First-principles data

Task: estimate the r²SCAN result for Zr2RuAg in #123.
Answer: cell volume per atom 19 A^3/atom

Experimentally, YFe6Sn6 (Cmcm) has a volume of 17.15 Å³/atom (diffraction).
Q: What does r²SCAN give for YFe6Sn6 in #191?
A: The cell volume per atom is 18 A^3/atom.

Task: estimate the r²SCAN result for CoPdGe in #63 (non-spin-polarized).
Answer: cell volume per atom 13 A^3/atom

Task: estimate the AM05 result for BaCa2Pb in Cmcm.
Answer: cell volume per atom 39 A^3/atom

Q: What does r²SCAN give for YSc(BO3)2 in R-3?
A: The cell volume per atom is 11 A^3/atom.

Task: estimate the r²SCAN result for Na3OsO5 in P3121.
Answer: cell volume per atom 13 A^3/atom

Q: What does HISS give for PdCu5 in #189?
A: The cell volume per atom is 13 A^3/atom.

Q: What does r²SCAN give for W9C in #31?
A: The cell volume per atom is 15 A^3/atom.

Q: What does GGA-PBEsol give for VFeCo6 in P-6m2 (remark: doubtful)?
A: The cell volume per atom is 11 A^3/atom.

Experimentally, GeSe (Pnma) has a volume of 22.91 Å³/atom (diffraction).
Q: What does GGA-PBEsol give for GeSe in #194?
A: The cell volume per atom is 22 A^3/atom.

Task: estimate the MS1 result for Bi2Ir2O7 pyrochlore.
Answer: cell volume per atom 13 A^3/atom

Task: estimate the r²SCAN result for CaPdAl2 in Pnma.
Answer: cell volume per atom 20 A^3/atom

Q: What does r²SCAN give for Ti2Ni3Zn2 in #166?
A: The cell volume per atom is 13 A^3/atom.

Q: What does r²SCAN give for SrZnOS in #62?
A: The cell volume per atom is 20 A^3/atom.

Task: estimate the r²SCAN result for BiZn6Al6Ir5O24 in #164.
Answer: cell volume per atom 11 A^3/atom

Task: estimate the r²SCAN result for NaPu2F6 in #139.
Answer: cell volume per atom 15 A^3/atom

Task: estimate the GGA-PBEsol result for AgZr2Sn in #139.
Answer: cell volume per atom 20 A^3/atom

Measurements on V2O3 (R-3c) find a volume of 9.88 Å³/atom (diffraction).
Task: estimate the r²SCAN+U result for V2O3 in P1.
Answer: cell volume per atom 10 A^3/atom

Task: estimate the r²SCAN result for CaNiRh2B in #123.
Answer: cell volume per atom 14 A^3/atom

Measurements on Ni3(SeO3)3·H2O (P-1) find a volume of 12.18 Å³/atom (diffraction).
Task: estimate the r²SCAN+U result for Ni3(SeO3)3·H2O in #2.
Answer: cell volume per atom 12 A^3/atom

Q: What does r²SCAN give for SrMn3HfN5 in #129?
A: The cell volume per atom is 14 A^3/atom.

Q: What does r²SCAN+U give for Al2VF9 in P-3m1?
A: The cell volume per atom is 13 A^3/atom.

Task: estimate the HSE result for Pb4Cd2Se3Te3 in #8.
Answer: cell volume per atom 30 A^3/atom

Task: estimate the r²SCAN result for Zr6PtSn in #200.
Answer: cell volume per atom 21 A^3/atom

Task: estimate the r²SCAN result for Ga4Bi3As in #121.
Answer: cell volume per atom 29 A^3/atom

Q: What does r²SCAN give for Li2La8Si6O25 in #143?
A: The cell volume per atom is 14 A^3/atom.

Q: What does r²SCAN give for AlTi3N2 in P63/mmc?
A: The cell volume per atom is 12 A^3/atom.

Task: estimate the r²SCAN result for CmRhIr in Imma.
Answer: cell volume per atom 18 A^3/atom

Q: What does r²SCAN give for GeClF in P213?
A: The cell volume per atom is 23 A^3/atom.

Task: estimate the r²SCAN result for CuAlGeS4 in I-4.
Answer: cell volume per atom 20 A^3/atom

Q: What does SOGGA give for Au2InAl3 in P-4m2?
A: The cell volume per atom is 19 A^3/atom.

Q: What does LDA give for MgHg5Se6 in #155?
A: The cell volume per atom is 27 A^3/atom.